Computed values

compound  symmetry  case  experiment  theory  remark  result
TlZnCuP4  I-4m2  -  -  r2SCAN+rVV10  -  calculated band gap 0.00 eV
WCu2Cl6  P21/c  -  -  a test of r2SCAN's magnetic order (no splitting calculated)  -  mean altermagnetic splitting in HSE06 0.000 eV
Bi8Te9  R-3m  (0001) biaxial strain, ε = +1.5%  -  GFN1-xTB (tight binding)  -  energy relative to the unstrained cell 2.050 meV/atom; mean in-plane stress, positive in tension 0.709 GPa
ScAgP2S6  P-31c  -  -  r2SCAN+rVV10  -  formation energy -0.79 eV per atom
pyrite-type OsSe2  -  -  -  DFT-PBEsol  -  shear modulus (Hill average) 115.3 GPa; Young's modulus (Hill average) 285.5 GPa; elastic constant C11 385.6 GPa; elastic constant C12 79.94 GPa; elastic constant C44 95.31 GPa; Poisson's ratio (Hill average) 0.238
WC-type MoP  -  -  volume 14.35 Å³/atom (diffraction)  vdW-DF  -  volume 15.2 Å³ per atom
Al2Mo  P6/mmm  -  -  DFT-PBEsol  -  formation energy -0.13 eV per atom
TiCuAl2  P3m1  -  -  PET-MAD-S 1.6 (machine-learned potential)  without LO-TO splitting  highest zone-center phonon frequency 348 cm⁻¹
KTlC4  Immm  -  -  r2SCAN+rVV10  -  least plasma energy over polarisations 0.26 eV; share of sunlight that a flat surface absorbs 37 %; plasmonic quality −ε1/ε2 at 633 nm 0.95; reflectance at 633 nm 70 %; contrast of the reflectance between polarisations at 633 nm 58 points
ZnCuPt2  P4/mmm  -  -  DFT-r2SCAN  -  volume 13.8 Å³ per atom
Nb2TaP3  C2  -  -  PET-OMAD-S (machine-learned potential)  -  volume 15.5 Å³ per atom
AlGaLi  P63/mmc  -  -  DFT-PBE  -  density of states within about 0.2 eV of the Fermi level 0.306 states/eV per atom
CuPdAuIn  P3m1  at the lattice parameters of InAuPdSn  -  DFT-PBEsol  -  resistivity from phonons at 300 K (in the basal plane) 15.57 μΩ cm; resistivity from phonons at 300 K (along c) 17.06 μΩ cm; electron-phonon coupling constant λ 0.452; electrons' mean free path at 300 K 8.579 nm
GaSrSiH  P3m1  (0001) biaxial strain, ε = -2%  -  PBE+D3(BJ)  -  mean electron effective mass 0.30 electron masses
hcp Zn  -  (0001) biaxial strain, ε = +2.4%  unstrained Zn (distorted hcp, P63/mmc): density 7.14 g/cm³ (298 K); unstrained Zn (hex, P63/mmc): a = 2.66 Å  DFT-PBEsol  -  lattice constant a 2.697 Å; lattice constant c 4.531 Å; density 7.607 g/cm³; mean distance to the nearest neighbour 2.697 Å; shortest distance from Zn to its first shell of neighbours 2.697 Å; longest distance from Zn to its first shell of neighbours 2.749 Å
InGa2N3  I-4m2  -  -  DFT (LDA)  -  volume 12.3 Å³ per atom
AlLiSiS4  I-4  -  -  DD-RSH-CAM  -  calculated band gap 5.42 eV
PbBi2O6  P-31m  -  band gap 1.92 eV (PbSb2O6 type)  DFT-HSE06  -  calculated band gap 1.32 eV
ordered PtGe0.5Si0.5  P21/m  -  -  DFT-PBEsol  -  volume 15.6 Å³ per atom
TlSbSe2  P21/m  -  -  r2SCAN+rVV10  -  density 7.18 g/cm³; energy above competing phases -23 meV/atom; cohesive energy 3.03 eV/atom
Ti2Te2Se  R-3m  -  -  r2SCAN+rVV10  -  density 6.09 g/cm³; energy above competing phases 78 meV/atom; cohesive energy 4.47 eV/atom; states at Fermi level 0.39 per eV per atom
TlBiSe2  R-3m  -  -  DFT-HSE06  -  calculated least direct gap 0.49 eV
CuLuSe2  P3m1  -  CuLuSe2 (trigonal, P-3): density 7.35 g/cm³ (X-ray)  r2SCAN+D4  -  density 7.49 g/cm³; energy above competing phases 19 meV/atom
HgTe  F-43m  -  volume 34.01 Å³/atom (diffraction)  DFT-PBE  -  volume 36.7 Å³ per atom